Computed values

We ran PET-OMat-S+D3(BJ) (machine-learned potential) on a sheet of MoSeTe (Cm) (2 layers) and found that its cleavage energy E_cl is 0.57 J m-2.
In the lab, LaSi2 (ThSi2 type, I41/amd) shows a density of 5.17 g/cm³. We ran DFT-PBEsol on LaSi2 (P6/mmm) and found that its density ρ is 5.15 g cm⁻³ and its density of states at the Fermi level is 0.79 per eV per atom.
When Cd1 Ge1 Pb1 S4 (I-4, no. 82) is calculated with r2SCAN+rVV10, the volume is 23.7 Å³/atom.
When BP (F-43m) is measured, the volume is 11.77 Å³/atom (diffraction). We ran DFT-PBE on wurtzite BP (P63mc) and found that its volume is 11.8 Å³/atom.
When Be1 Cd1 S1 Se1 (P3m1, no. 156) is calculated with DFT-PBEsol, the lowest optical-branch frequency at the BZ center (negative for an imaginary mode) is 72.50 cm-1.
When Na2 O4 W1 (Fd-3m) is measured, the refractive index is 1.679 (powder, at 589 nm, grain immersion). We ran r2SCAN, of the electrons alone, at long wavelengths on Na2 O4 W1 (C2/c, no. 15) and found that its optical index n is 1.796 and its optical birefringence is 0.136.
In the lab, CuAl2 (I4/mcm) shows a volume of 14.96 Å³/atom (diffraction). When fluorite-type CuAl2 is calculated with DFT-PBEsol, the volume is 15.7 Å³/atom.
We ran optB88-vdW on sapphire (Al2O3) (-3.6% biaxial strain in the (0001) plane) and found that its m_e* is 0.40 m_0.